With G0W0 with spin-orbit coupling, we obtain for rhombohedral HfNbONS<sub>2</sub> [#160] a computed band gap of 1.6 eV.
Calculations on tetragonal Cs<sub>2</sub>Hg<sub>2</sub>SnCl<sub>4</sub> [#139] with DFT-HSE06 yield a computed band gap of 0.0 eV.
Calculations on a sulfur self-interstitial (S<sub>i</sub>) in rhombohedral KBiS<sub>2</sub> (potassium bismuth sulfide) [#166] with r2SCAN+rVV10 with HSE06 band edges (remark: further charges may be stable) yield a charge-state transition level (4+/3+) referenced to the VBM of 0.23 eV, a charge-state transition level (4+/3+) under the CBM of 1.90 eV, a charge-state transition level (3+/2+) referenced to the VBM of 0.30 eV, a charge-state transition level (3+/2+) under the CBM of 1.84 eV, a charge-state transition level (2+/0) referenced to the VBM of 0.77 eV and a charge-state transition level (2+/0) under the CBM of 1.37 eV.
With Eliashberg theory (on r2SCAN's linear response, with PBEsol's spin-orbit correction), we obtain for Nb5W3 [Im-3m] (spin-orbit: if heavy) an isotropic Eliashberg T<sub>c</sub> of 2.9 K, a T<sub>c</sub> (anisotropic Eliashberg, r2SCAN, any SOC correction included) of 3.2 K, an electron-phonon coupling strength of 0.63, an α²F-weighted log-average phonon energy from r2SCAN, including any correction for SOC of 15.2 meV, a γ (r2SCAN, with SOC correction if any) of 28.92 mJ/(mol K²) and a r2SCAN London penetration depth λ<sub>L</sub> in the clean limit, including any SOC correction of 32 nm.
In the lab, LuMnO3 (P63cm) shows a band gap of 1.1 eV (single crystal, onset of optical conductivity). With DFT-HSE06, we obtain for hexagonal lutetium manganite [#185] a computed band gap of 2.7 eV.
With DFT-r2SCAN, we obtain for tetragonal NdBi<sub>2</sub>O<sub>4</sub>Br [#123] (calculated at 300 K) a median speed of the phonons responsible for heat conduction along the easiest heat-flow direction of 1.8 km s⁻¹ and a median relaxation time of heat-carrying phonons along the highest-κ direction of 15 ps.
Calculations on the (011) surface of BaAl4Se7 [Pc] (ending in Al over Al and Se and, on the other side, ending in BaSe over Al) with r2SCAN+rVV10 yield an averaged surface energy E<sub>surf</sub> of 0.67 J m⁻² and an average tensile surface stress (τ<sub>11</sub> + τ<sub>22</sub>)/2 of 0.2 N/m.
With DFT-r2SCAN, we obtain for orthorhombic YMgZn [#62] a color coordinate L* of 76, a color coordinate a* of 0.00, a b* of -3 and a C* value in CIELAB color space of 3.
Calculations on tetragonal WPt<sub>9</sub>Cu<sub>2</sub> [#123] with DFT-r2SCAN yield a Bader partial charge averaged over W sites of 1.46 e, a Bader partial charge averaged over Pt sites of -0.27 e and a Bader partial charge averaged over Cu sites of 0.47 e.
With DFT-r2SCAN, we obtain for tetragonal La<sub>2</sub>MnPt<sub>7</sub>P<sub>3</sub> [#119] a zz component of the La electric-field-gradient tensor in its principal axis system of 4.96 ×10²¹ V/m², an asymmetry parameter η of the La EFG tensor of 0.14, a magnitude of the La quadrupole coupling constant of 24.7 MHz, a highest NQR transition frequency for La of 5.28 MHz, a zz component of the Mn electric-field-gradient tensor in its principal axis system of -0.19 ×10²¹ V/m² and an asymmetry parameter η of the Mn EFG tensor of 0.62.
Calculations on rhombohedral Mg<sub>2</sub>Sn<sub>3</sub>S<sub>3</sub>Se<sub>2</sub> [#166] (using the Mg<sub>2</sub>Pb<sub>3</sub>S<sub>3</sub>Se<sub>2</sub> cell parameters) with DFT-PBEsol (remark: doubtful: the gap is so narrow that the bands may be crossed or inverted) yield a computed direct gap E<sub>g</sub>,dir of 0.218 eV.
With DFT-PBEsol, we obtain for CoPtNi2SiGe [Imm2] a mean atomic volume of 12 Å³ per atom.
Calculations on orthorhombic UReC<sub>2</sub> [#62] with DFT-r2SCAN yield a shear modulus G of 145 GPa, a Young's modulus of elasticity of 370 GPa, a lateral contraction ratio ν of 0.28, a calculated density of 15.1 g/cc, a bulk modulus B of 275 GPa and a universal elastic anisotropy (A<sub>U</sub>) of 0.10.
Calculations on monoclinic Ba<sub>6</sub>PN<sub>2</sub>F<sub>3</sub> [#12] with r2SCAN+rVV10 yield an elastic modulus c<sub>11</sub> of 80.8 GPa, an elastic modulus c<sub>12</sub> of 29.0 GPa, an elastic modulus c<sub>13</sub> of 28.7 GPa, an elastic modulus c<sub>22</sub> of 85.7 GPa, an elastic modulus c<sub>23</sub> of 30.5 GPa and an elastic modulus c<sub>33</sub> of 55.2 GPa.
With DFT-r2SCAN, we obtain for rhombohedral Li<sub>4</sub>Y<sub>3</sub>BiS<sub>8</sub> [#166] an electron DOS mass m<sub>de</sub> of 1.0 m_e, a conduction-band effective DOS at 300 K of 2.5e+19 cm⁻³, an E<sub>CB2</sub> − E<sub>CB1</sub> of 0.00 eV, a valence-band hole effective mass of 0.76 m_e, a hole density-of-states effective mass of 2.3 m_e and a valence band effective density of states N<sub>v</sub> at 300 K of 8.5e+19 cm⁻³.
With r2SCAN+SOC, we obtain for a neutral Li interstitial in Sc2PAs [P4/mmm] (32-atom cell, from the pure elements) (remark: doubtful: it includes the strain energy of another functional's geometry) a formation energy of 0.6 eV.
Calculations on a hydrogen interstitial (H<sub>i</sub>) in cubic Mg<sub>3</sub>ZnTe<sub>4</sub> [#215] with DFT-HSE06 yield a charge-state transition level (1+/1-) referenced to the VBM of 1.40 eV and a charge-state transition level (1+/1-) under the CBM of 1.42 eV.
In experiments on bulk ScBr3 (R-3), the optical gap is 3.5 eV (p to d band edge, approximate, optical absorption). Calculations on a sheet of ScBr3 [R-3] (1 layer) with HSE12 yield a computed band gap of 4.8 eV.
With r2SCAN+rVV10, we obtain for platinum at the iridium position (Pt<sub>Ir</sub>) (10-fold site) in hexagonal ZrIrSn [#190] (substituted fraction x = 1/12) a density of states within about 0.4 eV of the Fermi energy of 0.319 states/eV per atom.
Calculations on RbBrCl2 [R-3m] with DFT (LDA) yield a second-order elastic constant C<sub>13</sub> of 7.81 GPa, a second-order elastic constant C<sub>33</sub> of 52.70 GPa, a second-order elastic constant C<sub>44</sub> of 7.88 GPa, a Poisson's ratio from the Hill-averaged bulk and shear moduli of 0.305, a longitudinal wave velocity of the polycrystalline aggregate of 2.985 km s⁻¹ and a v<sub>t</sub> (polycrystal) of 1.581 km s⁻¹.
With DFT-r2SCAN, we obtain for tetragonal Zr<sub>5</sub>Cu<sub>4</sub>Al [#123] a μ_0M_s of 0.15 T and a degree of spin polarisation at the Fermi energy of -2 %.
Calculations on triclinic InAs<sub>7</sub>O<sub>12</sub> [#1] with rev-vdW-DF2 (remark: doubtful) yield a hole effective mass (harmonic mean over directions) of 2.813 m_e.
Calculations on tetragonal BaSrCa<sub>2</sub> [#99] with DFT-r2SCAN yield a zz component of the Ba electric-field-gradient tensor in its principal axis system of -5.36 ×10²¹ V/m², an asymmetry parameter η of the Ba EFG tensor of 0.00, a magnitude of the Ba quadrupole coupling constant of 30.6 MHz, a highest NQR transition frequency for Ba of 15.3 MHz, a zz component of the Sr electric-field-gradient tensor in its principal axis system of -1.36 ×10²¹ V/m² and an asymmetry parameter η of the Sr EFG tensor of 0.00.
With DFT-r2SCAN, we obtain for the (011) surface of orthorhombic SrRhPt [#74] (top layer half a plane of Pt, then Sr) an average surface stress (f<sub>xx</sub> + f<sub>yy</sub>)/2 (positive in tension) of 2.6 N/m.